DFT results

Within r2SCAN, holmium nickel germanide (HoNiGe₃) in Cmmm is found to have a bulk modulus K of 109 GPa. Within r2SCAN, Pr2Fe2O3Se2 in I4/mmm is found to have a me* of 30.00 m_e. AgHfSi₂O₇ in C2 was studied in r2SCAN shifted to the HSE06 gap, where its computed absorption onset relative to the band gap equals 0.08 eV, its optical absorption edge at 10 μm⁻¹ (direct transitions only) equals 2.19 eV, its absorption coefficient at 589 nm from direct transitions equals 0.00 per μm and its ideal solar cell efficiency for a 0.5 μm thick absorber with direct absorption only equals 18.1 %. Within r2SCAN, the Sc-Zr-Co compound ScZrCo₄ in F4̄3m is found to have a g(EF) of 0.82 per eV per atom. When BaCu2S2 (Pnma) is measured, the volume is 19.67 Å³/atom (diffraction). barium copper sulfide (BaCu₂S₂) in I4₁/amd was studied in r2SCAN, where its atomic volume equals 25.0 Å^3/atom. Zn₀.₇₇Si₀.₂₃Ox glass was studied in r2SCAN+rVV10 (remark: a learned potential made the glass), where its mass per unit volume equals 4.613 g cm⁻³, its modulus of elasticity in tension equals 83.1 GPa, its mean cation coordination number equals 4.11, its mean bond length equals 1.903 Å and its formation energy relative to the pure elements equals -1.99 eV atom⁻¹. Experimentally, Cd2NF (alloy, Fm-3m) has an optical gap of 2.48 eV (298 K, UV-vis diffuse reflectance). Cd₂NF in Fd3̄m was studied in mBJ, where its computed band gap equals 0.00 eV. Fe₁₅Ge₈O₃₆ in P1̄ was studied in r2SCAN+U, where its Ge–O nearest-neighbor distance equals 1.74 Å and its Fe–O nearest-neighbor distance equals 1.88 Å. Within r2SCAN, calcium palladium antimonide (CaPdSb) in Pnma is found to have a Pd–Sb nearest-neighbor distance of 2.70 Å and a Ca–Pd nearest-neighbor distance of 3.17 Å. scandium indium gallium sulfide (Sc₄InGaS₂) in P3̄m1 (SL with (m, n) = (2, 2)) was studied in PBEsol, where its atomic volume equals 19.5 Å^3/atom. Mg₆Sb₂N in Fm3̄m was studied in r2SCAN, where its zz component of the Mg electric-field-gradient tensor in its principal axis system equals -2.48 ×10²¹ V/m², its electric field gradient asymmetry η at the magnesium nucleus equals 0.00, its magnitude of e²qQ/h at the Mg site equals 11.9 MHz, its maximum magnesium nuclear quadrupole resonance (NQR) frequency equals 3.58 MHz, its zz component of the Sb electric-field-gradient tensor in its principal axis system equals 0.00 ×10²¹ V/m² and its zz component of the N electric-field-gradient tensor in its principal axis system equals 0.00 ×10²¹ V/m². Valence-band holes in ZnSe (zinc monoselenide) in R3m was studied in HSE06 + spin-orbit coupling, where its max. power factor/τ (T = 300 K) equals 6.1 ×10¹⁰ W/(m K² s), its max. power factor/τ (T = 600 K) equals 16 ×10¹⁰ W/(m K² s) and its max. power factor/τ (T = 900 K) equals 30 ×10¹⁰ W/(m K² s). In experiments on Cd0.25Zn0.75S (alloy, P63mc), the band gap is 3.2 eV (film, optical absorption). Within HSE06, ordered Cd₀.₂₅Zn₀.₇₅S in I4̄2m is found to have a computed minimum direct band gap of 2.94 eV. the V-Cr-Al compound V₅CrAl₂ in I4/mmm was studied in r2SCAN, where its computed band gap equals 0.00 eV. Within r2SCAN+DMFT at 600 K with a fixed double counting, paramagnetic, cobalt palladium germanide (CoPdGe) in Pnma (double counting: fixed, bands: r2scan, kelvin: 600) is found to have an Eg (DMFT, paramagnetic) of 0.0 eV, a DMFT mass enhancement of 1.46, a linear specific-heat coefficient γ (DMFT, per f.u.) of 8.6 mJ/(mol K²), a maximum single-axis long-lived local moment of the paramagnetic phase from DMFT of 0.27 μ_B and a maximum instantaneous local moment along a single axis (DMFT) of 1.39 μ_B. Within r2SCAN, MgZr4C2Bi in P-6m2 is found to have a formation enthalpy of -0.64 eV atom⁻¹. tantalum arsenide (Ta₃As₅) in Cmcm was studied in PBEsol, where its computed band gap equals 0.00 eV. Within r2SCAN, yttrium rhodium oxide (Y₆RhO₁₂) in R3̄ (at T = 300 K) is found to have a wavenumber below which vibrational modes carry 50% of the heat current of 61 cm-1 and a wavenumber below which vibrational modes carry 90% of the heat current of 158 cm-1. Within r2SCAN, Ta2WGe2Si4 in C222 is found to have a ρ(300 K) of 28.5 micro-ohm cm. HfV2O7 in Pa-3 was studied in r2SCAN, where its electron Fröhlich parameter αe equals 3.03, its binding energy of the electron polaron equals 212 meV, its polaron mass for electrons equals 1.9 m_e and its mean energy of the longitudinal polar phonons equals 67 meV. iridium zinc silicide (Ir₂ZnSi) in Cmcm was studied in r2SCAN, where its real dielectric function ε1(633 nm) equals 0.19 and its absorptive part ε2 of the complex permittivity for 633 nm light equals 19. potassium lithium barium hydride (KLiBaH₄) in Cmcm was studied in r2SCAN, where its r2SCAN gap without SOC equals 3.43 eV. Within r2SCAN+rVV10, Ba2Mg2As2O in P63/mmc (at 600 K) is found to have a κL along a in a single 100 nm grain of 1.6 W/mK, a lattice contribution to the thermal conductivity along b within one grain of size 100 nm of 1.6 W/mK and a lattice thermal conductivity κL of an individual 100 nm crystallite along the c axis of 1.2 W/mK. strontium ruthenium iridium oxide (Sr₂RuIrO₆) in R3̄ was studied in r2SCAN, where its Ru–O nearest-neighbor distance equals 1.98 Å, its Ir–O nearest-neighbor distance equals 2.03 Å and its Sr–O nearest-neighbor distance equals 2.46 Å. Within HSE06, the (100) surface plane of Yb(H₂PO₂)₃ in C2/m (H-terminated, with 2 H, H and P beneath, from the bulk band edges) is found to have a surface ionization potential (IP) of 7.17 eV. Within HSE12s, HfTiW4 in F-43m is found to have a computed band gap of 0.00 eV. Within HSE06, Ta₂CN in Cmc2₁ is found to have a computed band gap of 0.00 eV. Within r2SCAN, ordered FeSe₀.₅S₁.₅ in Pm is found to have a vibrational Helmholtz free energy at 50 K of 54 meV/atom, a vibrational Helmholtz free energy at 100 K of 54 meV/atom, a vibrational Helmholtz free energy at 200 K of 46 meV/atom, a vibrational Helmholtz free energy at 298 K of 30 meV/atom, a vibrational Helmholtz free energy at 600 K of -59 meV/atom and a vibrational Helmholtz free energy at 1000 K of -234 meV/atom. Within r2SCAN+rVV10 shifted to the HSE06 gap, sodium thallium indium chloride (NaTl₂InCl₆) in P2₁/c is found to have a zero-frequency electronic refractive index of 1.90, a high-frequency dielectric constant ε∞ of 3.60, a n(589 nm) of 1.94, a long-wavelength birefringence of 0.007, a 589 nm birefringence of 0.008 and an Abbe number of 28. Within vdW-DF-C09, the neutral V_{Rh} defect (site 2 of 4) in scandium rhodium phosphide (Sc₃Rh₇P₄) in C2/m (28-site supercell) (remark: doubtful: the average over energy may be far from the value at the Fermi level itself, and can even change the other way) is found to have a D(E) averaged from about 0.4 eV below to about 0.4 eV above EF of 0.548 states/eV per atom. Within r2SCAN+rVV10, Sb(0001) on top of zinc blende-type BAs(110) is found to have an equilibrium interfacial distance d0 of 2.36 Å. Experimentally, TiS2 (P-3m1) has a formation enthalpy of -407.1 kJ/mol (298 K). TiS₂ (titanium disulphide) in Pa3̄ was studied in HSE06+D3(BJ) (remark: doubtful: it includes the strain energy of another functional's geometry), where its formation enthalpy equals -1.22 eV atom⁻¹.